Computed values

[r²SCAN] tetragonal intermetallic Ti8CoNi3 (#123): average Bader charge of Co = -1.44 e, average Bader charge of Ni = -1.42 e
[r²SCAN] kappa-phase Zr9Mo4O3, evaluated at temperature T = 600 K (remark: metallic, and in good metals electrons carry most of the heat; the lattice part leaves out scattering by electrons, so may be too high): κ_L along a = 4.4 W/(m·K), b-direction phonon thermal conductivity k_ph = 4.4 W/(m·K), κ_lat (c axis) = 5.9 W/(m·K)
[an estimate of Ce³⁺'s light (PBEsol ΔSCF and a learned potential's force constants, scaled to measurement)] monoclinic CaLaAlGeN4 (#4): estimated Ce³⁺ 5d→4f emission energy = 2.22 eV
[r²SCAN] Pd3Cu2Au2 (C2/m): 46 component of the elastic stiffness tensor in Voigt notation = -12.1 GPa
[r2SCAN+rVV10] monoclinic K2Sn2Se5 (potassium tin selenide) (#15): m*_DOS (electrons) = 0.87 m0, electron effective density of states (Nc) at 300 K = 2e+19 per cm³, energy offset of the second conduction band from the first = 0.03 eV, effective mass (holes) = 1.2 m0, valence-band density-of-states effective mass = 1.8 m0, VB effective density of states at 300 K = 5.9e+19 per cm³
[r²SCAN] La4Zn (I4/mmm): free-carrier plasma frequency = 3.63 eV, r.m.s. Fermi speed = 4.39 ×10⁵ m/s, interconnect figure of merit ρλ = 17.3 ×10⁻¹⁶ Ω m², ω_p,min = 2.33 eV, ħω_p (max) = 4.13 eV, resistivity × MFP along the best axis = 13.5 ×10⁻¹⁶ Ω m²
[r²SCAN] tetragonal intermetallic ZrPd2Au (#139), at 20 gigapascals: minimum optical phonon frequency ω_min at the Γ point (imaginary modes negative) = 145.8 cm-1
[HSE] rhombohedral Sc6VO12 (scandium vanadium oxide) (#148): largest sphere-integrated O moment magnitude = 0.16 μB, largest sphere-integrated V moment magnitude = 0.11 μB
[r2SCAN+rVV10 with HSE06 band edges] rutile-type RuO2(110) on top of orthorhombic RuAs2(101) (remark: this method failed a lab check: a barrier's change between two metals on one substrate): n-type barrier height = 0.66 eV, p-type barrier height = 0.34 eV
[r2SCAN+rVV10 with HSE06 band edges] I41md TaP(001) on Fm-3m GeTe(100) (remark: this method failed a lab check: a barrier's change between two metals on one substrate): n-type barrier height = 0.22 eV, p-type barrier height = 0.07 eV
[r2SCAN shifted to the HSE06 gap] tetragonal Al4CON2 (#121): static refractive index n(0) = 2.11, high-frequency dielectric constant ε_∞ = 4.44, index of refraction at 589 nm = 2.16, optical birefringence (λ → ∞) = 0.011, refractive-index anisotropy at 589 nm = 0.012, Abbe number (ν_d) = 28
[r²SCAN] monoclinic intermetallic ZrNb2Co (#11): atomic volume = 17 Å^3/atom
[r2SCAN+rVV10] hexagonal RuBr3 (ruthenium tribromide) (#193): wavelength of the dip in reflectivity = 390 nm, minimum reflectance of the dip = 16 %
[r2SCAN+rVV10] rhombohedral SrCd3Cl8 (strontium cadmium chloride) (#166): formation energy from the elements = -1.8 eV per atom
[r²SCAN] Ni10SnP3 (P-3m1): N(E_F) with SOC = 0.32 per eV per atom
[r2SCAN + SOC] monoclinic AuPO4 (gold(III) phosphate) (#15), n-type conduction (remark: The electrons are so heavy that they may hop rather than move in bands, which the calculation assumes): Seebeck coefficient S at T = 900 K and doping concentration 1e+18 cm⁻³ = -823 uV/K, Seebeck coefficient S at T = 900 K and doping concentration 1e+19 cm⁻³ = -624 uV/K, Seebeck coefficient S at T = 900 K and doping concentration 1e+20 cm⁻³ = -426 uV/K, Seebeck coefficient S at T = 900 K and doping concentration 1e+21 cm⁻³ = -227 uV/K